As₁₀Cl₈Mn₇O₁₈ (space group P1̄) | r2SCAN+U+rVV10 | sliding energy barrier 4.55 meV/Å^2
AlB2-type hafnium diboride, (101̄0) in-plane biaxial strain of +0.75% | PET-MAD-S 1.6 (machine-learned potential) | V/N 10 Å3/atom [experimental value: unstrained HfB2 (P6/mmm): volume = 9.90 Å³/atom (diffraction)]
cadmium polonide (space group F4̄3m) | HSE06 + SOC | intrinsic S at room temperature -61 μV/K | intrinsic S at 600 K -54 μV/K | intrinsic S at 900 K -49 μV/K
W2MoSe4Te2 (space group P3m1), +1.5% biaxial strain in the (0001) plane, other dimensions held | LDA | average electron effective mass 0.38 mₑ
F₁₀K₄Mg₃ (space group I4/mmm) | r2SCAN | V/N 13 Å3/atom
vanadyl arsenate (space group P2₁/c), evaluated at temperature T = 600 K | r2SCAN+rVV10 | 50% quantile of the κ_L-weighted phonon frequency distribution for a 100 nm grain size 80 cm^-1 | 90% quantile of the κ_L-weighted phonon frequency distribution for a 100 nm grain size 330 cm^-1
AgAl₄Ge₂La (space group R3̄m) | r2SCAN | G-modulus 47.7 GPa | Young modulus 120 GPa | Poisson's ratio ν 0.26 | calculated density 4.96 g/cm³ | bulk modulus of elasticity 81.9 GPa | universal anisotropy index A^U 0.39
Br₇Ce₃Cl (space group P3m1) | HSE06 | theoretical band gap in one spin channel 4.98 eV
B₅NbSc₂ (space group Cmcm) | r2SCAN (remark: the magnetic order is undecided) | max. atomic moment 0.26 Bohr magnetons | saturation magnetization 0.08 T | Fermi-level spin polarization magnitude 31 % | ferromagnetic stabilization energy relative to the lowest competing magnetic order 1 meV per magnetic atom
AlBaInTe₄ (space group P4/nbm) | r2SCAN+rVV10 shifted to the HSE06 gap | theoretical offset of the absorption onset above the band gap 0.37 eV | energy at which direct absorption first reaches 10 per micrometre 2.66 eV | linear absorption coefficient (direct transitions, 589 nm) 1.2 per μm | ideal solar cell efficiency η (thickness L = 0.5 μm, direct absorption) 17.5 %
F₃OSb (space group P2₁/c) | r2SCAN+rVV10 | density-of-states mass m_d* for holes 26 mₑ | hole effective density of states (Nv) at room temperature 3.3e+21 cm^-3 | splitting of the top two valence bands 0.00 eV
F₆MgMnSn (space group P312) | r2SCAN+U (remark: has imaginary modes; without LO-TO splitting) | highest Γ-point phonon frequency 426 cm^-1
K3CeHo2S6 (space group C2/m) | HSE06 (remark: 4f levels left out) | theoretical smallest direct band-gap energy E_g,dir 2.94 eV
RhPSe (space group P213), F on Se's site, in the growth that favours it most | r2SCAN with HSE06 band edges | E_f(q = +1, E_F = E_VBM) 1.08 eV | E_f(q = 0, E_F = E_VBM) 2.58 eV
C49 zirconium disilicide | rev-vdW-DF2 | lattice parameter a 3.697 Å | unit cell dimension b 14.777 Å | lattice parameter c 3.673 Å [experimental value: a = 3.697, b = 14.74, c = 3.666 Å (powder, Debye-Scherrer X-ray diffraction, on the paper's own axes)]
CH10AlFN2O6P2 (space group Cmcm) | HSE06 | theoretical band gap 7.3 eV
MnIn2F4 (space group I4/mmm) | r2SCAN+U | energy separation to the next valence band of the same spin 0.27 eV
monolayer α-In₂Se₃ (tetrahedral In down) supported on Fe(100) | r2SCAN+rVV10 (remark: the sheet didn't stay whole) | rigid work of separation 4.15 J/m^2 | interlayer spacing at the contact 1.52 Å | WF of the contact 3.83 eV | ΔE_vac on adding the sheet 1.66 eV
InNb₂Rh₂ (space group P4/mbm) | r2SCAN | elastic stiffness constant C11 250 GPa | elastic stiffness constant C12 172 GPa | elastic stiffness constant C13 145 GPa | elastic stiffness constant C33 310 GPa | elastic stiffness constant C44 71.8 GPa | elastic stiffness constant C66 60.1 GPa
In₆Si₅ (space group R3̄c) | PBEsol | E_f 0.3 eV atom⁻¹
Cl₅Sn₂Tl (space group I4/mcm) | r2SCAN+rVV10 | V/N 27 Å3/atom
AgCe₅Sn₃ (space group P6₃/mcm) | r2SCAN | saturation magnetization 0.31 T | spin polarisation at the Fermi level 88 %
B₄LaRu₄ (space group P4₂/n), neutral V(La), lanthanum-rich environment | r2SCAN | unrelaxed E_form 5.72 eV | ΔM_net 0.0 Bohr magnetons
ZnH₂C₄O₄ (space group C2/c), N(O) | r2SCAN, against HSE06's band edges | donor level below the CBM 2.10 eV | energy separation between the deepest defect level and the nearest band edge 2.10 eV | E_A − E_V 3.45 eV | classical capture barrier height in the configuration coordinate diagram 1.82 eV | acceptor-related emission peak energy 2.55 eV